[DFT-r2SCAN] AsSc6Se5 (C2/m, No. 12): bulk modulus = 84 GPa
[DFT-r2SCAN] LaPtGeSi (Cmcm): bulk modulus = 114 GPa
[DFT-r2SCAN] PrCoSi (P4/nmm): bulk modulus = 61 GPa
[DFT-r2SCAN] Ba2LaO3 (Immm): bulk modulus = 88 GPa
[DFT-PBEsol] Cu5NiSn2 (Amm2, No. 38): bulk modulus = 140 GPa
[DFT-r2SCAN] SrGaAsO (P63mc): bulk modulus = 65 GPa
[DFT-r2SCAN] KPdPaS3 (Cmcm): bulk modulus = 41 GPa
[r2SCAN+rVV10] AuNa2Sb (Cmcm, No. 63): bulk modulus = 30 GPa
[DFT-r2SCAN] BaGe2Ir2 (I4/mmm, No. 139): bulk modulus = 78 GPa
[r2SCAN+U] Sr2CrReO6 (Fm-3m): bulk modulus = 187 GPa [lab value: bulk modulus = 170 GPa (powder, 295 K, energy-dispersive synchrotron XRD in a diamond anvil cell)]
[r2SCAN+rVV10] CaRhSr2 (Cmcm, No. 63): bulk modulus = 23 GPa
[MACE-MPA-0 (machine-learned potential)] InGa6P5As2 (R3m): bulk modulus = 73 GPa
[DFT-r2SCAN] LaNb4O6 (P4/mmm, No. 123): bulk modulus = 217 GPa
[DFT-r2SCAN] Ti5MoSn2 (I4/mmm): bulk modulus = 130 GPa
[DFT-r2SCAN] HoIrSi3 (I4mm, No. 107): bulk modulus = 141 GPa
[DFT-r2SCAN] Bi2Rh2Sr (P2_1/m, No. 11): bulk modulus = 86 GPa
[DFT-r2SCAN] MoNb6Ti2 (P-1, No. 2): bulk modulus = 165 GPa
[DFT-r2SCAN] BaP6Th5 (P-3m1, No. 164): bulk modulus = 96 GPa
[PET-OMat-S (machine-learned potential)] ordered HgS0.5Se0.5 (P3m1, No. 156): bulk modulus = 45 GPa
[MACE-MPA-0 (machine-learned potential)] Al2Co6Hf3In (Immm, No. 71): bulk modulus = 178 GPa
[DFT-r2SCAN] Pt4Sr3Zn7 (C2/m, No. 12): bulk modulus = 71 GPa
[DFT-PBEsol] Ag5La (F-43m, No. 216): bulk modulus = 96 GPa
[PET-OMAD-S (machine-learned potential)] YLuSn (P4/nmm): bulk modulus = 60 GPa
[DFT-r2SCAN] CaCuI (P-3m1): bulk modulus = 16 GPa
[r2SCAN+rVV10] Ga5GeSb3Te (P1, No. 1): bulk modulus = 55 GPa
[DFT-r2SCAN] Pt6RhSc (P4/mmm, No. 123): bulk modulus = 236 GPa
[DFT-r2SCAN] Zr8O3N2 (R-3m): bulk modulus = 189 GPa
[DFT-r2SCAN] Ni5PTi (P4/mmm, No. 123): bulk modulus = 207 GPa
[DFT-r2SCAN] K3MoO7P (C2/m, No. 12): bulk modulus = 39 GPa
[PET-OMat, Reuss's bound at 300 K, on a structure that the potential relaxed and DFT didn't] fcc Al: bulk modulus = 65 GPa [lab value: bulk modulus = 75 GPa (pure, soft)]
[PET-OMat-S (machine-learned potential)] AsIn4NP2 (I-42m, No. 121): bulk modulus = 64 GPa
[DFT-r2SCAN] Rh2Si (Pnma, No. 62): bulk modulus = 242 GPa